DFT results

Q: What does PBEsol give for PbGeSnSSe<sub>2</sub> (Amm2)?
A: The V/N is 24.7 Å³ per atom.

Q: What does r2SCAN give for tetragonal TiPbO<sub>3</sub> (P4mm)?
A: The stiffness coefficient c<sub>11</sub> is 220 GPa, the stiffness coefficient c<sub>12</sub> is 101 GPa, the stiffness coefficient c<sub>13</sub> is 65.2 GPa, the stiffness coefficient c<sub>33</sub> is 45.3 GPa, the stiffness coefficient c<sub>44</sub> is 51.1 GPa and the stiffness coefficient c<sub>66</sub> is 103 GPa.
When it is measured, the C11 is 235 GPa (perovskite, 300 K, Brillouin scattering), the C12 is 90 GPa (tetragonal), the C13 is 99 GPa (single crystal, Brillouin scattering), the C33 is 105 GPa (single crystal, Brillouin scattering), the C44 is 69 GPa (tetragonal) and the C66 is 104 GPa (tetragonal).

Q: What does SCAN+rVV10 give for TiBaF<sub>6</sub> (Fm-3m) (remark: doubtful)?
A: The electron effective mass is 5.33 m0.

Task: estimate the r2SCAN result for Rh<sub>2</sub>Ga<sub>4</sub>In<sub>12</sub>O<sub>15</sub> (Pmn2<sub>1</sub>).
Answer: d<sub>NN</sub>(Ga–O) 1.81 Å, d<sub>NN</sub>(In–O) 2.13 Å and d<sub>NN</sub>(In–Rh) 2.57 Å